Simulation summary

rhombohedral Ni12TbB6 [R-3m, No. 166]
functional: r2SCAN
absorption of a small sphere in water (400 to 700 nm): 21 μm²/μm³
absorption of a small sphere in water (700 to 1350 nm): 5.2 μm²/μm³

tetragonal PdMgSc [I4mm, No. 107]
functional: r2SCAN
nearest neighbours (Sc–Pd): 2.78 Å
nearest neighbours (Mg–Pd): 2.84 Å

K3SmGa3B12S12I [P6322], on the r2SCAN structure
functional: r2SCAN with independent particles and HSE06's gap, where absorption reaches 1 per μm
remark: 4f levels left out
calculated optical gap: 3.58 eV
lab value: optical gap = 2.35 eV (diffuse reflectance)

Rb2CaPbCl6 [P21/c]
functional: r2SCAN+rVV10
energy above hull: 18 meV/atom
cohesive energy: 3.70 eV/atom
density: 3.39 g/cm³
formation energy with spin-orbit coupling: -2.182 eV/atom

Cs4AgAuAs2 [C2/m]
functional: r2SCAN+rVV10
electron density of states mass: 0.64 m_e
effective density of conduction states at 300 K: 1.3e+19 per cm³
distance to the next conduction band: 0.45 eV
hole mass: 1.5 m_e
hole density of states mass: 1.5 m_e
effective density of valence states at 300 K: 4.6e+19 per cm³

monoclinic FeY2S5 [P21, No. 4]
functional: r2SCAN+rVV10
density: 4.25 g/cm³
energy above competing phases: 163 meV/atom
cohesive energy: 5.19 eV/atom
states at Fermi level: 0.08 per eV per atom

orthorhombic AlInN2 [Pmc21, No. 26]
functional: r2SCAN
electron mass (along a): 0.21 m_e
electron mass (along c): 0.21 m_e
electron mass (along b): 0.22 m_e

monoclinic PaNiCsTe3 [P21/m, No. 11]
functional: r2SCAN+rVV10
field gradient Vzz (Cs): -6.17 ×10²¹ V/m²
field gradient's asymmetry (Cs): 0.73
quadrupole coupling size (Cs): 0.511 MHz
highest NQR line (Cs): 0.103 MHz
field gradient Vzz (Ni): 4.83 ×10²¹ V/m²
field gradient's asymmetry (Ni): 0.56

trigonal Bi2LaO6 [P-31m, No. 162]
functional: r2SCAN
states at the Fermi level: 0.41 per eV per atom

trigonal Ga2AgAu2Sc [P-3m1, No. 164]
functional: r2SCAN
resistivity times mean free path, ρλ (along c): 10.30 10⁻¹⁶ Ω m²

orthorhombic AlCo2Tb2 [Immm, No. 71]
functional: r2SCAN
nearest neighbours (Co–Co): 2.27 Å
nearest neighbours (Co–Al): 2.57 Å
nearest neighbours (Tb–Co): 2.93 Å

tungsten carbide-structured TaN(10−10)/Os(0001) interface
functional: r2SCAN+rVV10
work of separation: 3.20 J/m²
work of adhesion (at most twice the metal's surface energy): 3.20 J/m²
contact angle: 97.0 degrees
spacing: 1.90 Å

orthorhombic ZnCdO2 [Pna21, No. 33], T/K = 300
functional: r2SCAN
cubic forces at classical thermal displacements percent of harmonic: 24
four phonon percent of heat carrying phonons scattering: 11
tunnelling percent of conductivity: 2

triclinic CuC10N2H8Br4 [P-1, No. 2]
functional: r2SCAN+rVV10 shifted to the HSE06 gap
refractive index at 589 nm (at 32° from b): 1.80
refractive index at 589 nm (at 30° from c): 1.90
refractive index at 589 nm (at 41° from a): 2.03

NaHg2O2I [P6222], holes
functional: r2SCAN with spin–orbit coupling
highest power factor over relaxation time (300 K): 17 ×10¹⁰ W/(m K² s)
highest power factor over relaxation time (600 K): 27 ×10¹⁰ W/(m K² s)
highest power factor over relaxation time (900 K): 37 ×10¹⁰ W/(m K² s)

triclinic Y11Lu5O24 [P1, No. 1]
functional: r2SCAN
electronic permittivity: 3.79
ionic permittivity: 9.01
refractive index: 1.95
birefringence: 0.003
reflectance below the gap: 0.103
electronic polarisability: 67.1 Å³ per formula unit

triclinic Co2Ba2Ge2N [P-1, No. 2]
functional: r2SCAN
quadrupole coupling size (Co): 55.3 MHz
highest NQR line (Co): 11.6 MHz
field gradient Vzz (Ge): -8.92 ×10²¹ V/m²
field gradient's asymmetry (Ge): 0.70
quadrupole coupling size (Ge): 42.3 MHz
highest NQR line (Ge): 6.76 MHz

rhombohedral SnMgSe2 [R-3m, No. 166]
functional: r2SCAN
isochoric specific heat at 298 K: 0.321 J/(g K)

baddeleyite (ZrO2), C–C defect pair (C_O–C_O)
functional: HSE06
remark: C_O–C_O(+6) may not be converged; a level of C_O–C_O may be missing
net spin moment (charge +6): 0 μB

CaCu5-type Cu5Y [P6/mmm, No. 191], (10-11)-oriented surface, Cu termination above Cu and Cu
functional: r2SCAN
work function: 4.3 eV

L10 PtCo [P4/mmm, No. 123], ferromagnetic alignment
functional: PBEsol
lattice constant a: 2.657 Å
lattice constant c: 3.658 Å
density: 16.33 g/cm³
mean distance to the nearest neighbour: 2.622 Å
lab value: PtCo (P4/mmm): a = 2.691, c = 3.684 Å (diffraction); PtCo (phase not stated): density = 15.74 g/cm³ (annealed, partially ordered)

cubic BeF2 [Ia-3d, No. 230]
functional: r2SCAN0
calculated least direct gap: 11.43 eV
density: 2.26 g/cm³
energy above competing phases: 97 meV/atom
lab value: BeF2 (amorphous, glass): density = 1.99 g/cm³

Fe2CoInN [P4/mmm]
functional: r2SCAN
elastic constant (C11): 350 GPa
elastic constant (C12): 101 GPa
elastic constant (C13): 119 GPa
elastic constant (C33): 292 GPa
elastic constant (C44): 68.7 GPa
elastic constant (C66): 88.1 GPa

tetragonal AgEu2Te4 [P-4m2, No. 115]
functional: r2SCAN+rVV10
sizes of spin moments (with spin-orbit coupling, Eu): 6.75 μB
net spin moment (with spin-orbit coupling): 13.50 μB per formula unit